First-principles data

Within the study of doping limits (r²SCAN+rVV10, against HSE06's band edges), wurtzite-derived Mg2SbN3 in Cmc21, orthorhombic is found to have a n-type doping limit below the conduction-band bottom of -0.61 eV, a p-type doping limit above the valence-band top of 0.83 eV and a higher doping limit of 0.83 eV.
Zr6FeGa2 in P-62m was studied in r2SCAN, where its largest atomic moment equals 1.37 μB, its magnetisation equals 0.00 T, its size of the spin polarisation at Fermi level equals 0.00 % and its lead of parallel spins over the best other order equals -11 meV per magnetic atom.
Within r2SCAN, Y4Ru3Rh in P4/mmm, tetragonal is found to have a mean interband ε2 from 800 to 2500 nm of 15.
Within rev-vdW-DF2, In2Sb2Ga2Te9 in C2/m is found to have a density of 6.063 g/cm³, a mean distance to the nearest neighbour of 2.799 Å, a lattice constant a of 21.34 Å, a lattice constant b of 4.250 Å, a lattice constant c of 14.35 Å and a β of the conventional cell of 132.2 °.
Within PBEsol, TbNi4Cu in Cmmm is found to have an energy of formation of -0.30 eV/atom.
delafossite LuAgO2 in R-3m was studied in r2SCAN, where its shear modulus equals 33.6 GPa, its Young's modulus equals 92.4 GPa, its Poisson ratio equals 0.37, its density equals 8.38 g/cm³, its hydrostatic bulk modulus equals 120 GPa and its universal anisotropy index equals 6.4.
Within r²SCAN+SOC, valence-band holes in Ag2MgScF7 in Imm2, orthorhombic (remark: The holes are so heavy that they may hop rather than move in bands, which the calculation assumes) is found to have a highest power factor over relaxation time (300 K) of 4.1 ×10¹⁰ W/(m K² s), a highest power factor over relaxation time (600 K) of 3.0 ×10¹⁰ W/(m K² s) and a highest power factor over relaxation time (900 K) of 2.4 ×10¹⁰ W/(m K² s).
SrCaYBiO6 in P-4n2 was studied in r2SCAN, where its electrons per atom (filled shells, O 2p) equals 5.1 and its band centre from the valence band top (filled shells, O 2p) equals -1.50 eV.
Within r²SCAN+U+rVV10, α-CrO(OH) in R3m, rhombohedral is found to have a field gradient Vzz (Cr) of 1.32 ×10²¹ V/m², a field gradient's asymmetry (Cr) of 0.35, a quadrupole coupling size (Cr) of 4.80 MHz, a highest NQR line (Cr) of 2.45 MHz, a field gradient Vzz (H) of 1.46 ×10²¹ V/m² and a field gradient's asymmetry (H) of 0.00.
La4Bi2AsP in P2/m was studied in r²SCAN+rVV10, where its states at the Fermi level per eV per atom of its element (P 3p) equals 0.037.
Within r2SCAN, Ce2OsN3 in Immm, orthorhombic is found to have a resistivity times mean free path along worst axis of 203 ×10⁻¹⁶ Ω m².
Cs2ZrSb2 in Ibam was studied in r²SCAN+rVV10, where its electron density of states mass equals 4.2 m_e, its effective density of conduction states at 300 K equals 2.2e+20 per cm³, its distance to the next conduction band equals 0.00 eV, its hole mass equals 0.38 m_e, its hole density of states mass equals 0.69 m_e and its effective density of valence states at 300 K equals 1.4e+19 per cm³.
Within r2SCAN, BaSe2S in Cc, monoclinic (remark: doubtful: it relaxed to a cell whose proportions differ from the given one's by over 8%) is found to have a bulk modulus of 21 GPa.
Within r²SCAN+rVV10, an Au(111) coating on Zr-terminated ZrB2(0001) is found to have a work of separation of 3.95 J/m², a contact angle of 0 degrees and a spacing of 2.45 Å.
Within r2SCAN, VReS3Se in P3m1 (remark: doubtful: a missing or small moment may come from starting with too little spin, or none) is found to have a density of states within about 0.2 eV of the Fermi level of 0.876 states/eV per atom.
SrBiF7 in P21/m, monoclinic was studied in r2SCAN (remark: without LO-TO splitting), where its top optical phonon equals 541 cm-1.
Experiment gives KCd3Cl7·4H2O (P21/m) a volume of 16.45 Å³/atom (diffraction). KCd3Cl7·4H2O in P21/m was studied in r²SCAN+rVV10, where its volume equals 15.8 Å³/atom.
Ag3Cu2NiSn2 in R3m, rhombohedral was studied in SevenNet-l3i5 (machine-learned potential), where its volume equals 16.8 Å³/atom.
A V(Cs) center in Cs2O2 in Immm, orthorhombic (at the allowed chemical potentials that minimize its formation energy) was studied in r²SCAN+rVV10 with HSE06 band edges (remark: further charges may be stable), where its formation energy with Fermi level at valence band top (charge 0) equals 0.75 eV and its formation energy with Fermi level at valence band top (charge -1) equals 2.03 eV.
Within r2SCAN, Ge2Si in P3m1, trigonal ((0001)-plane biaxial strain: -2.25%, cell clamped out of plane) is found to have a mean distance to the nearest neighbour of 2.375 Å, a shortest distance from Si to its first shell of neighbours of 2.369 Å and a longest distance from Si to its first shell of neighbours of 2.386 Å.
Ba2ZnSbN in P21/m, monoclinic was studied in HSE06+SOC, where its undoped Seebeck coefficient (600 K) equals 410 μV/K and its undoped Seebeck coefficient (900 K) equals 284 μV/K.
Within r2SCAN, Sr2Ag3In6 in P-62m is found to have an electrons per atom (filled shells, Ag 4d) of 9.8, a band centre from the Fermi level (filled shells, Ag 4d) of -5.20 eV, an electrons per atom (filled shells, In 5s) of 1.3, a band centre from the Fermi level (filled shells, In 5s) of -5.39 eV, an electrons per atom (filled shells, In 5p) of 2.3 and a band centre from the Fermi level (filled shells, In 5p) of -2.61 eV.
SrPt2ZnGa in I-4m2, tetragonal was studied in r2SCAN, where its resistivity times mean free path along worst axis equals 15.7 ×10⁻¹⁶ Ω m².
P3221 SiO2(10-10) on P4/mmm TiAl(101) was studied in r²SCAN+rVV10 (remark: this method missed its lab check), where its electronic permittivity of the film along the normal equals 2.43.